Calculated properties

monoclinic SrPd2Bi2 [P2_1/m] was studied in r2SCAN+rVV10, where its ΔEf equals -0.64 eV/atom.
monoclinic CdRh2Se4 [C2/m] was studied in SevenNet-l3i5 (machine-learned potential), where its ΔEf equals -0.41 eV/atom.
Within r2SCAN, EuRu2As2 [I4/mmm] is found to have a ΔEf of -0.79 eV/atom.
CaAuBi [F-43m] was studied in PET-OMAD-S (machine-learned potential), where its ΔEf equals -0.74 eV/atom.
Within r2SCAN, BaAu2Zn [R-3m] is found to have a ΔEf of -0.61 eV/atom.
CuZnGe2O6 [C2/c] was studied in r2SCAN+U, where its ΔEf equals -1.62 eV/atom.
Within r2SCAN+U, trigonal Cs3TlNi2F9 [P-3m1] is found to have a ΔEf of -2.51 eV/atom.
rhombohedral SiSbSe3 [R-3] was studied in PET-OMat-S+D3(BJ) (machine-learned potential), where its ΔEf equals -0.33 eV/atom.
cubic Ti2MnBe [Fm-3m] was studied in r2SCAN, where its ΔEf equals -0.14 eV/atom.
Within r2SCAN, MgTeO3 [Pbca] is found to have a ΔEf of -1.90 eV/atom.
Within r2SCAN, tetragonal Sr2Ag3InGa4 [P-4m2] is found to have a ΔEf of -0.36 eV/atom.
Within r2SCAN, tetragonal LaOBr [P4/nmm] is found to have a ΔEf of -3.31 eV/atom.
Mn3FeCo2Ni6 [Pmm2] was studied in MACE-MPA-0 (machine-learned potential), where its ΔEf equals -0.06 eV/atom.
Within B3LYP, Ni2SiO4 spinel is found to have a ΔEf of -2.10 eV/atom. In experiments on it, the formation enthalpy is -1390 kJ/mol (powder, 298.15 K).
Bi4O5S [Pbcn] was studied in r2SCAN+rVV10, where its ΔEf equals -1.20 eV/atom.
rhombohedral Li2Lu2Pd2SiGe [R3m] was studied in PBEsol, where its ΔEf equals -0.74 eV/atom.
Within r2SCAN, LaF3 [P63/mmc] is found to have a ΔEf of -4.49 eV/atom. Measurements on LaF3 (P-3c1) find a formation enthalpy of -1699.5 kJ/mol (298 K).
hexagonal SrYPt2As2 [P6_3/mmc] was studied in r2SCAN, where its ΔEf equals -1.28 eV/atom.
rhombohedral Cu8In6RhSnO16 [R-3m] was studied in r2SCAN, where its ΔEf equals -1.22 eV/atom.
monoclinic Cu2CdB2O6 [P2_1/c] was studied in r2SCAN+U, where its ΔEf equals -1.77 eV/atom.
A disordered solid solution of (Ga0.75Sb0.25)2O3 [C2/m] was studied in r2SCAN (remark: The cell didn't keep the structure that is given, since its atoms moved up to 1.4 Å from their sites, so its values are those of a distorted form), where its ΔEf equals -1.78 eV/atom.
orthorhombic SrTi2O5 [Cmcm] was studied in r2SCAN+U, where its ΔEf equals -3.34 eV/atom.
orthorhombic YCu3Zn2 [Cmmm] was studied in PET-MAD-S 1.6 (machine-learned potential), where its ΔEf equals -0.30 eV/atom.
Within LDA, trigonal TaNbS4 [P-3m1] (2 + 2 superlattice) (remark: doubtful: it includes the strain energy of another functional's geometry) is found to have a ΔEf of -1.20 eV/atom.